First-principles data

When Al7PSb6 (I-4m2, no. 119) is calculated with MS0, the atomic volume is 28.3 Å3/atom. When CaPd2P4 (I4/mmm) is calculated with HSE06, the atomic volume is 18.9 Å3/atom. We ran r2SCAN on ZnRh6P4 (P-6m2, no. 187) and found that its atomic volume is 13.6 Å3/atom. We ran r²SCAN+rVV10 on Ge3Te2Se6 (Cccm, no. 66) and found that its atomic volume is 30.9 Å3/atom. We ran PET-OMAD-S (machine-learned potential) on CuCNTe (R3m, no. 160) and found that its atomic volume is 22.9 Å3/atom. When PtSr2Si3 (P6/mmm, no. 191) is calculated with r2SCAN, the atomic volume is 23.0 Å3/atom. When TiGeSi (F222, no. 22) is calculated with TM, the atomic volume is 14.6 Å3/atom. When chalcopyrite BeSiAs2 is calculated with HSEsol, the atomic volume is 18.5 Å3/atom. We ran r2SCAN on Pa2CrPbO8 (Cmmm, no. 65) and found that its atomic volume is 14.2 Å3/atom. We ran EAM (force field) on Mo11Co (Immm, no. 71) and found that its atomic volume is 15.4 Å3/atom. We ran r²SCAN+rVV10 on Ba2LaTe3 (C2/m) and found that its atomic volume is 39.2 Å3/atom. We ran PET-OMat (a learned potential that was trained on PBE), at its own relaxed structure and not DFT's on Al2Yb (Fd-3m, no. 227) and found that its atomic volume is 19.6 Å3/atom. When CoSnPb (P4/mbm) is calculated with PBEsol, the atomic volume is 19.0 Å3/atom. We ran PBEsol+D3(BJ) on ordered Ge0.5Si0.5S2 (I-4, no. 82) (remark: doubtful: it relaxed to a cell whose proportions differ from the given one's by over 8%) and found that its atomic volume is 20.8 Å3/atom. When Be4Cu9Mg8 (P1, no. 1) is calculated with PBEsol, the atomic volume is 13.8 Å3/atom. When C7H14ClNO6 (P-1, no. 2) is calculated with r²SCAN+rVV10, the atomic volume is 9.0 Å3/atom. We ran r²SCAN+rVV10 on C12H14N4O4 (P-1, no. 2) and found that its atomic volume is 8.6 Å3/atom. When unstrained GeS2 (I-42d) is measured, the volume is 22.88 Å³/atom (diffraction). When GeS2 (I-42d) (-3% uniaxial strain along [001]) is calculated with PET-OMat-S (machine-learned potential), the atomic volume is 25.6 Å3/atom. When Ru5CrZr6 (Immm, no. 71) is calculated with r2SCAN, the atomic volume is 17.4 Å3/atom. When cubic MgKCl3 is calculated with SCAN+rVV10, the atomic volume is 23.8 Å3/atom. We ran r2SCAN on IrMgTb4 (F-43m, no. 216) and found that its atomic volume is 27.0 Å3/atom. When MoBaSe3 (Pm-3m, no. 221) is calculated with PBEsol, the atomic volume is 24.8 Å3/atom. Experiment gives PdF2 (P42/mnm) a volume of 13.64 Å³/atom (diffraction). We ran HSE06 on rutile-type PdF2 and found that its atomic volume is 14.2 Å3/atom. In experiments on SeOF2 (Pca21) at ambient pressure, the volume is 16.44 Å³/atom (diffraction). We ran PBEsol+D3 on SeOF2 (P21/m) (at 4 GPa) and found that its atomic volume is 12.5 Å3/atom.